Computed values

Task: estimate the r2SCAN result for Ca₂MgSn in Fm3̄m, no. 225.
Answer: ε_1 at 633 nm 3.1 and imaginary permittivity ε″ at 633 nm 17

Task: estimate the HSE06 result for HgCu₂SbSe₂S₂ in Cm, no. 8 ((2,2) superlattice).
Answer: calculated E_g 0.00 eV

Task: estimate the r²SCAN with HSE06 band edges result for a substitutional W impurity at the Nb site in ScNbO₄ (scandium niobate) in Pnc2, no. 30.
Answer: N_unpaired (q = +1) 0.00 and N_unpaired (q = 0) 1

Task: estimate the HSE06 result for a substitutional Mg impurity at the Li site in LiTiF₅ in C2/c, no. 15 (remark: further charges may be stable).
Answer: donor level (+1/0) above E_v 5.42 eV and donor level (+1/0) below E_c 0.96 eV

Task: estimate the r2SCAN result for SrMg₃Si₃ in Cmcm, no. 63.
Answer: strontium 4d density of states at the Fermi energy per eV per strontium atom 0.19 and silicon 3p density of states at the Fermi energy per eV per silicon atom 0.11

Q: What does r2SCAN give for Ti₂FeNiIr₂Ga₂ in P4̄m2, no. 115?
A: The volume per atom is 13.5 Å3/atom.

Task: estimate the HISS result for a 2D slab of CrSCl (chromium sulfide chloride) (remark: doubtful).
Answer: E_vac − E_VBM 8.52 eV

Q: What does r²SCAN+SOC give for C₁₀H₉NO₃S in P1̄, no. 2?
A: The r2SCAN+SOC band gap is 3.68 eV.

Q: What does r²SCAN+rVV10 give for 2H-niobium diselenide in P6₃/mmc, no. 194?
A: The bare conduction-electron plasma energy E_p is 1.52 eV, the minimum unscreened ħω_p over polarizations is 1.32 eV, the lowest bulk plasmon energy is 20.60 eV, the α_s (opaque sample) is 66 %, the light transmittance τ_v of a 10 nm layer is 48 % and the energy width ΔE of the hyperbolic window is 0.00 eV.
In the lab, it shows a plasma energy of 2.71 eV (in the basal plane, from the integrated optical conductivity, on a single crystal).

Q: What does r²SCAN, against HSE06's band edges give for Ag on Ca's site in BaCa2O3 in P-3m1?
A: The donor ionisation energy (E_C − E_D) is 2.65 eV, the acceptor energy level E_A measured from the top of the valence band is 1.51 eV and the trap depth of the deepest defect level, relative to the nearest band edge is 1.51 eV.

Task: estimate the HSE06+SOC result for Ag₂SiP₂ in I4̄2d, no. 122.
Answer: undoped thermopower S at 600 K with relaxation time inversely proportional to the DOS -140 uV/K and undoped thermopower S at 900 K with relaxation time inversely proportional to the DOS -166 uV/K

Task: estimate the PET-OMAD-S (machine-learned potential) result for HfTiZnGa in I4̄m2, no. 119.
Answer: lowest Γ-point phonon frequency excluding acoustic modes (imaginary reported as negative) 151.4 cm⁻¹

Q: What does r2SCAN give for La₃PuO₄Cl₄ in Pmm2, no. 25?
A: The calculated smallest direct band-gap energy E_g,dir is 0.89 eV.

Q: What does r2SCAN give for CdReO₄Cl in C2/m, no. 12?
A: The enthalpy of formation is -1.63 eV per atom.

Task: estimate the r²SCAN+rVV10 with HSE06 band edges result for the HfTe₂–α-In₂Se₃ monolayer (tetrahedral In down) interface (remark: this method failed a lab check: a barrier's change between two contacts, against spectra).
Answer: n-type Schottky barrier height 0.915 eV and p-type Schottky barrier height 0.623 eV

Task: estimate the r2SCAN result for KNaMoO₂F₄ in P4/nmm, no. 129.
Answer: in-plane electron effective mass m*_ab 8.2 m_e

Task: estimate the r2SCAN result for Pt₂PdIn in I4̄m2, no. 119.
Answer: intensity reflection coefficient at 450 nm 57 %, intensity reflection coefficient at 550 nm 59 %, intensity reflection coefficient at 633 nm 59 % and intensity reflection coefficient at 650 nm 60 %

Task: estimate the r2SCAN result for Au8Zn3 in C2/m.
Answer: absorptive part of the interband relative permittivity at 0.5 eV 41, absorptive part of the interband relative permittivity at 0.75 eV 42, absorptive part of the interband relative permittivity at 1 eV 46, absorptive part of the interband relative permittivity at 1.25 eV 27, absorptive part of the interband relative permittivity at 1.5 eV 16 and absorptive part of the interband relative permittivity at 2 eV 6.2

Q: What does r²SCAN+rVV10 give for amorphous silicon titanium zirconium oxide (Ti/(Si+Ti+Zr) = 0.25, Zr/(Si+Ti+Zr) = 0.25) (remark: a learned potential made the glass)?
A: The material density is 3.31 g/cm³.

Task: estimate the TM result for HfIr2Ga in I4/mmm (-0.8% biaxial strain in the (001) plane).
Answer: calculated E_g 0.00 eV

Q: What does r²SCAN shifted to the HSE06 gap give for α-magnesium silver antimonide?
A: The long-wavelength refractive index is 4.48, the ε_inf is 20.1, the n(589 nm) is 4.86, the birefringence Δn at long wavelengths is 0.010, the birefringence value (Δn) at λ = 589 nm is 0.203 and the direct absorption onset at α = 1 μm⁻¹ is 0.75 eV.

Q: What does r²SCAN shifted to the HSE06 gap+SOC give for Cs₃LaI₆ in P4₂/m, no. 84?
A: The long-wavelength refractive index is 1.89, the ε_inf is 3.57, the n(589 nm) is 1.95, the birefringence Δn at long wavelengths is 0.012, the birefringence value (Δn) at λ = 589 nm is 0.014 and the V_d is 19.

Task: estimate the r²SCAN+rVV10 result for BaAg2SnSe2S2 in C2.
Answer: volume per atom 26.2 Å3/atom

Q: What does r²SCAN shifted to the HSE06 gap give for ErTaO4 in P2/c?
A: The long-wavelength refractive index is 2.04, the ε_inf is 4.16, the n(589 nm) is 2.07, the birefringence Δn at long wavelengths is 0.108, the birefringence value (Δn) at λ = 589 nm is 0.117 and the V_d is 44.